At the HSE06 level, GdTe₂ (P4/nmm) shows a net magnetic moment μ of 2.32 Bohr magnetons per atom.
According to r²SCAN, MgBeSe2 (I-42d) has a mean atomic volume of 21.3 Å3/atom.
At the r²SCAN level, Sn₃Zn₂O₈ (C2/m) (T = 300 K) shows a κ_L along a in a single 100 nm grain of 4.8 W/mK, an intragranular κ_lat along the b axis (grain size 100 nm) of 9.6 W/mK and an intragrain lattice thermal conductivity along c for a grain size of 100 nm of 10 W/mK.
At the r²SCAN level, ZnNiYGe₂ (I4̄m2) shows a formation enthalpy of -0.59 eV per atom.
At the r²SCAN+U level, brannerite-type V₂MnO₆ shows a square root of the per-axis mean-square displacement (MSD) of Mn at 0 K of 0.047 Å, a square root of the per-axis mean-square displacement (MSD) of V at 0 K of 0.038 Å and a square root of the per-axis mean-square displacement (MSD) of O at 0 K of 0.059 Å.
At the PET-OMat-S (machine-learned potential) level, Zr2VGe6 (C222) shows a polycrystalline shear modulus in the Voigt-Reuss-Hill approximation of 73.05 GPa, a modulus of elasticity (Hill average) of 181.3 GPa, a Hill-averaged Poisson ratio of 0.241, a speed of sound (longitudinal, polycrystalline) of 5.469 km/s, a transverse sound velocity v_t of the polycrystalline aggregate of 3.194 km/s and an elastic Debye temperature θ_D of 408.2 K.
At the r²SCAN level, MnWV₂ (F4̄3m) shows a density of states at the Fermi level with spin-orbit coupling of 0.60 per eV per atom and a cohesive energy E_c including the spin-orbit interaction of 5.05 eV per atom.
At the r²SCAN level, MnCrNb₂ (P4/mmm) shows a Cr NQCC (absolute value) of 2.08 MHz, a highest-frequency Cr NQR line of 1.04 MHz, an electric field gradient V_zz at Mn of 0.87 ×10²¹ V/m², a Mn quadrupolar asymmetry parameter η_Q of 0.00, a Mn NQCC (absolute value) of 6.95 MHz and a highest-frequency Mn NQR line of 2.09 MHz.
According to r²SCAN, RuU₂C₂ (I4/mmm) has an rms displacement of U along c at 298 K of 0.060 Å, a root mean square atomic displacement (U, ⊥ c, 298 K) of 0.065 Å, an rms displacement of Ru along c at 298 K of 0.065 Å, a root mean square atomic displacement (Ru, ⊥ c, 298 K) of 0.088 Å, an rms displacement of C along c at 298 K of 0.074 Å and a root mean square atomic displacement (C, ⊥ c, 298 K) of 0.088 Å.
At the r²SCAN+U level, K₃MnCO₇P (P2₁/m) shows a max. atomic-sphere spin moment m_s of 4.18 μB.
At the r²SCAN level, NiFe₂MgC (P4/mmm) shows an imaginary part of the dielectric constant due to interband transitions at 3 eV of 12 and an imaginary part of the dielectric constant due to interband transitions at 5 eV of 7.1.
According to r²SCAN, CaY4In5 (P4/mmm) has an imaginary part of the dielectric constant due to interband transitions at 3 eV of 11 and an imaginary part of the dielectric constant due to interband transitions at 5 eV of 5.2.
According to r²SCAN with HSE06 band edges, Sm_Er in erbium pyrogermanate (Er₂Ge₂O₇) (optimal growth conditions for forming the defect) has a formation energy in the 0 charge state with the Fermi level at the valence band maximum of 0.12 eV.
At the r²SCAN with HSE06 band edges level, Vac_Hg in HgCu₂O₄ (I4₁/a) (remark: further charges may be stable) shows a classical ΔE_b for nonradiative electron capture at charge +2 of 0.01 eV.
At the r²SCAN+U+rVV10 level, VF₄ (P2₁/c) shows a bulk elastic modulus of 29 GPa.
At the rVV10 level, Sn2GeSSe5 (P3m1) shows a mean atomic volume of 25.2 Å3/atom.
At the HSE06 level, Y2CuO4 (Cmce) shows a computed lowest direct bandgap of 3.43 eV.
According to r²SCAN+rVV10, La₈SbAs₃Te₄ (R3̄m) has a normalized first moment of the occupied Te 5s projected density of states about E_F of -11.95 eV, a Te 5p electron count per atom (filled states) of 4.4 and a normalized first moment of the occupied Te 5p projected density of states about E_F of -3.69 eV.
According to r²SCAN+rVV10, Bi₄AgRh₃Ba₂ (P4̄m2) has an imaginary part of the dielectric constant due to interband transitions at 3 eV of 7.9 and an imaginary part of the dielectric constant due to interband transitions at 5 eV of 7.2.
According to r²SCAN, In₂Pt₄Ba₃ (C2/m) has a Ba 5p electron count per atom (filled states) of 5.9, a normalized first moment of the occupied Ba 5p projected density of states about E_F of -13.60 eV, a Pt 5d electron count per atom (filled states) of 9.3, a normalized first moment of the occupied Pt 5d projected density of states about E_F of -2.79 eV, an In 5s electron count per atom (filled states) of 1.5 and a normalized first moment of the occupied In 5s projected density of states about E_F of -5.51 eV.
At the r²SCAN level, TaAu5 (P-62m) shows a ρ_0λ along c of 18.49 10⁻¹⁶ Ω m².
According to r²SCAN, ThYbSi₂O₇ (C2) has an average Bader charge of Yb of 1.73 e, an average Bader charge of Th of 2.80 e, an average Bader charge of Si of 3.33 e and an average Bader charge of O of -1.60 e.
Measurements on Zn2SiO4 (R-3) find a volume of 12.42 Å³/atom (diffraction). According to HSE06, Zn₂SiO₄-III has a mean atomic volume of 12.6 Å3/atom.
According to r²SCAN+rVV10, KNaGa2I4 (P2/m) has a formation enthalpy of -0.90 eV per atom.